When SrCa3Pd [Pm-3m, no. 221] is calculated with r²SCAN, the volume per atom is 38.1 Å³/atom. We ran r2SCAN+rVV10 on TlPt2Se3 [P-3m1, no. 164] and found that its theoretical energy gap is 0.25 eV. We ran PET-OMAD-S (machine-learned potential) on YMg2B6 [R-3m, no. 166] and found that its compression modulus is 155 GPa. We ran PET-OMat-S (machine-learned potential) on SnCu2Sb [P-6m2, no. 187] and found that its lowest optical phonon frequency at Γ (imaginary shown as negative) is 88.78 cm^-1. We ran GGA-PBEsol on Li2Ge2O5 [Ccc2] and found that its conduction-band effective mass is 0.50 m_0. When Ba2CrS2Br2 [I4/mmm] is calculated with r2SCAN+rVV10, the ρ_calc is 4.67 g/cm3, the energy relative to competing phases is -7 meV/atom and the cohesive energy is 4.53 eV/atom. When rubidium hexafluoroplatinate(IV) (Rb2PtF6) [P-3m1, no. 164] is calculated with r²SCAN, the compression modulus is 30 GPa. We ran r²SCAN on Lu2Ag [I4/mmm, no. 139] and found that its maximum magnetic moment on an individual atom is 0.19 μ_B, its magnetic polarization J is 0.00 T, its abs(P(EF)) is 0.0 % and its energy advantage of parallel spin alignment over the best alternative arrangement is -5 meV per magnetic atom. When Na4IBr3 [Pm-3m] is calculated with PET-OMAD-S (machine-learned potential), the formation enthalpy is -1.57 eV/atom. We ran GGA-PBE on Y3Sc3CoPd2 [P-62m, no. 189] and found that its ρ_calc is 5.56 g/cm3, its energy relative to competing phases is 15 meV/atom, its cohesive energy is 4.65 eV/atom and its density of states at the Fermi energy is 1.42 per eV per atom. When ZrPtGe [F-43m, no. 216] (uniaxial [110] strain of -2%) is calculated with SevenNet-l3i5 (machine-learned potential), the volume per atom is 19.9 Å³/atom. As measured, unstrained ZrPtGe (Pnma) has a volume of 16.91 Å³/atom (295 K, diffraction). We ran r²SCAN on Mn2(BO3)(CO3) [P1, no. 1] and found that its magnetic moment is 0.00 μ_B/atom. When Tl2Cu6Zn2Te9 [Immm, no. 71] is calculated with r²SCAN, the ρ_calc is 6.84 g/cm3, the cohesive energy is 2.85 eV/atom and the density of states at the Fermi energy is 0.313 per eV per atom. When B11 TiAu is calculated with GGA-PBE, the volume per atom is 17.1 Å³/atom. Measurements on TiAu (Pm-3m) find a volume of 17.23 Å³/atom (diffraction). We ran r2SCAN+rVV10 on indium oxybromide (InOBr) [Pmmn, no. 59] and found that its ρ_calc is 5.49 g/cm3, its energy relative to competing phases is -2 meV/atom and its cohesive energy is 3.84 eV/atom. We ran r²SCAN on the ordered RbCl0.5I0.5(1 1 0) surface [P4/mmm, no. 123] (slab thickness = 8.8 Å) and found that its surface electron affinity χ is 1.19 eV. When sodium orthogermanate (Na4GeO4) [P-1, no. 2] is calculated with r²SCAN, the ρ_calc is 3.14 g/cm3, the energy relative to competing phases is -123 meV/atom and the cohesive energy is 4.05 eV/atom. We ran GGA-PBE on TiAl2 [P-3m1, no. 164] and found that its volume per atom is 16.7 Å³/atom. Measurements on TiAl2 (Cmmm) find a volume of 16.09 Å³/atom (diffraction). When IrO2 [P42/mnm] (at 1.5 GPa) is calculated with r²SCAN, the ρ × λ parallel to the c axis is 16.00 10⁻¹⁶ Ω m². We ran GGA-PBE on TaIr [Pnma, no. 62] and found that its ρ_calc is 18.36 g/cm3, its energy relative to competing phases is 28 meV/atom, its cohesive energy is 8.30 eV/atom and its density of states at the Fermi energy is 0.54 per eV per atom. When NaLaAsI [P4/mmm, no. 123] is calculated with r²SCAN, the theoretical lowest direct bandgap is 0.509 eV. We ran PET-OMAD-S (machine-learned potential) on CaBGeH [P3m1] and found that its formation enthalpy is -0.38 eV/atom. We ran VASP (PBE+U) on Hg in 400 nm of Ga17In19N36, doped to 5e16 cm⁻³ and found that its Et − Ev is 0.7093 eV and its VOC is 1.10 V. We ran r²SCAN on NaNCO [R3m, no. 160] ((0001) plane strained biaxially by -1.2%) and found that its theoretical lowest direct bandgap is 5.198 eV. When fluorite-type MgF2 [Fm-3m] is calculated with r2SCAN0, the theoretical energy gap is 10.17 eV. As measured, MgF2 (P42/mnm) has a band gap of 12.0 eV. We ran GW (G0W0 from PBE) on zinc-blende indium(III) phosphide [F-43m, no. 216] (uniaxial [001] strain of -0.75%) and found that its theoretical energy gap is 1.27 eV. As measured, unstrained InP (zincblende, F-43m) has a band gap of 1.34 eV (300 K, direct). When Lu2Fe2Ge2C [C2/m] is calculated with r²SCAN, the rms Fermi velocity is 2.66 10⁵ m/s. When IrAl2 [P6422, no. 181] is calculated with GGA-PBE, the ρ_calc is 9.43 g/cm3, the energy relative to competing phases is 119 meV/atom, the cohesive energy is 5.41 eV/atom and the density of states at the Fermi energy is 0.40 per eV per atom. We ran r²SCAN on the ordered IrIn0.2Ga0.8(0 0 1) surface [P4/mmm, no. 123] (different surface termination) and found that its surface energy per unit area is 1.94 J m-2. When Tc3C [P63/mmc, no. 194] is calculated with r²SCAN, the theoretical energy gap is 0.00 eV. We ran GGA-PBE on sulvanite-type copper niobium sulfide [P-43m, no. 215] and found that its ρ_calc is 4.02 g/cm3 and its cohesive energy is 4.35 eV/atom. We ran r2SCAN+rVV10 on aluminum arsenite (AlAsO3) [R-3, no. 148] and found that its ρ_calc is 4.04 g/cm3 and its cohesive energy is 5.41 eV/atom.